With DFT-r2SCAN, we obtain for Li2LaNpO2Te2 in P4mm, tetragonal an electron density-of-states effective mass of 1.5 mₑ, an effective density of states at the conduction band edge at 300 K of 4.8e+19 per cm³, a spacing of the two lowest conduction bands in the spin channel of the CBM of 0.03 eV, a hole effective mass m_p* of 20 mₑ, a hole DOS effective mass of 16 mₑ and an effective density of states at the valence band edge at 300 K of 1.7e+21 per cm³.

With PET-OMat-S (machine-learned potential), we obtain for δ-AuSn in P63/mmc (-1.2% biaxial strain in the (0001) plane) a lowest Γ-point phonon frequency excluding acoustic modes (imaginary reported as negative) of 47.77 cm^-1.

With r²SCAN+rVV10, we obtain for Sr2PtBiN in P4/mmm a PDOS(E_F) of strontium 4d orbitals per eV per atom of Sr of 0.099, a PDOS(E_F) of platinum 5d orbitals per eV per atom of Pt of 0.33, a PDOS(E_F) of bismuth 6s orbitals per eV per atom of Bi of 0.011, a PDOS(E_F) of bismuth 6p orbitals per eV per atom of Bi of 0.37 and a PDOS(E_F) of nitrogen 2p orbitals per eV per atom of N of 0.32.

With DFT-r2SCAN, we obtain for crystalline Ta3ZrN4 on amorphous ZrO2 with 4.5 O/nm² between them (remark: a learned potential made the glass; this method failed its lab check) an effective metal work function of 4.314 eV.

Calculations on AcCuZnP2 in P3m1, trigonal with DFT-r2SCAN yield a minimum zinc–phosphorus bond distance d_min of 2.38 Å, a minimum copper–phosphorus bond distance d_min of 2.46 Å and a minimum actinium–phosphorus bond distance d_min of 3.01 Å.

Calculations on Mn4BiSb3 in Pmm2, orthorhombic with DFT-r2SCAN yield a formation enthalpy of -0.18 eV atom⁻¹.

With r²SCAN+rVV10, we obtain for P4/nmm ZrSiS(001) on P42/mnm GeO2(100) a shortest interfacial contact distance of 2.97 Å and an interface dipole of -0.94 eV.

Calculations on La2OSeF2 in R-3m, rhombohedral (for T = 600 K) with DFT-r2SCAN yield an a-axis lattice thermal conductivity of 2.1 W m⁻¹ K⁻¹, a lattice thermal conductivity along the b axis of 2.1 W m⁻¹ K⁻¹ and a phonon thermal conductivity parallel to c of 1.3 W m⁻¹ K⁻¹.

Calculations on a-Bi0.39Al0.21W0.1Te0.3Ox with r²SCAN+rVV10 (remark: a learned potential made the glass) yield a volumetric mass density of 6.54 g/cm³.

With r²SCAN+rVV10 shifted to the HSE06 gap, we obtain for RbCmSe2 in R-3m a RI at 589 nm (polarization ⊥ c) of 2.57 and a refractive index along the c axis at 589 nm of 2.35.

Calculations on LaCu2InO4 in P-3m1, trigonal with DFT-r2SCAN yield a calculated bandgap energy of 0.69 eV.

With DFT-r2SCAN, we obtain for a dilute solid solution of aluminum in epsilon-Ag3Sn (remark: it replaces Sn) an enthalpy of dissolution per solute atom at saturation of 0.24 eV and a change in volume on solute incorporation of -8.4 Å³ per solute atom.

With the Boltzmann equation for a metal (r²SCAN, scaled by Ziman's formula, with PBEsol's spin-orbit correction), we obtain for TiTaC2 in P4/mmm a phonon contribution to the resistivity at 77 K from Ziman's formula with the r2SCAN functional and any spin-orbit coupling (SOC) correction of 1.44 μΩ·cm.

Calculations on electrons in ZnP4 in P41212 with r²SCAN + spin-orbit coupling (remark: The undoped crystal's own electrons and holes change the coefficient by 10 μV/K or more up to 10¹⁸ per cm³ at 900 K, and the second set's often at heavier doping and lower temperature too. Those values hang on the gap, and on giving electrons and holes the same relaxation time. r2SCAN usually makes a gap too narrow. HSE06 gives these bands a gap of 1.55 eV) yield a S at carrier concentration 1e+18 cm⁻³ and T = 900 K of -446 μV/K, a S at carrier concentration 1e+19 cm⁻³ and T = 900 K of -561 μV/K, a S at carrier concentration 1e+20 cm⁻³ and T = 900 K of -370 μV/K and a S at carrier concentration 1e+21 cm⁻³ and T = 900 K of -180 μV/K.

With DFT-r2SCAN, we obtain for Sr2Au3Ga in Pmm2, orthorhombic a formation enthalpy of -0.76 eV atom⁻¹.

Calculations on BaNb2N4 in Cc, monoclinic with DFT-r2SCAN yield a minimum niobium–nitrogen bond distance d_min of 1.91 Å and a minimum barium–nitrogen bond distance d_min of 2.67 Å.

Calculations on GeS2 in P42/nmc with rev-vdW-DF2 yield a mean atomic volume of 22.2 Å³/atom. In experiments on GeS2 (I-42d), the volume is 22.88 Å³/atom (diffraction).

Calculations on the (110) face of C6N4 in P2_1/c, monoclinic with r²SCAN+rVV10 yield a surface energy per unit area of 0.18 J m-2.

Calculations on Cs5Cu3I2Cl6 in Cmcm, orthorhombic with r²SCAN+rVV10 yield an electron band mass of 0.41 mₑ.

With DFT (LDA), we obtain for GaAl3P3Sb in R3m a calculated bandgap energy of 0.52 eV.

Calculations on MgPu2Br6 in C2/m with r²SCAN+rVV10 yield a convex hull distance ΔE_hull of 55 meV/atom, a cohesive energy (E_coh) of 3.75 eV atom⁻¹, a crystal density of 6.00 g/cm³ and a formation energy E_f calculated with spin–orbit coupling (SOC) of -1.689 eV atom⁻¹.

With r²SCAN+U, we obtain for NaMg2Cr2F14 in C2/m (remark: the crystal is unstable) a decomposition energy per F2 released of -0.09 eV per molecule.

Calculations on Ba2Sr(BO3)2 in R-3m with DFT-r2SCAN yield a maximum phonon frequency of 1327 cm^-1, a highest longitudinal-optic mode frequency at the Brillouin zone centre of 1327 cm^-1, a mean phonon frequency of 429 cm^-1, a Θ_D from the first moment of the phonon DOS of 823 K, a maximum phonon gap of 278 cm^-1 and a ZPE of 79.8 meV/atom.

With r²SCAN+rVV10, we obtain for neutral v_C in rhombohedral graphite (C) (at the C-rich extreme) an unrelaxed E_form of 8.72 eV and a change in net magnetic moment of 0.0 Bohr magnetons.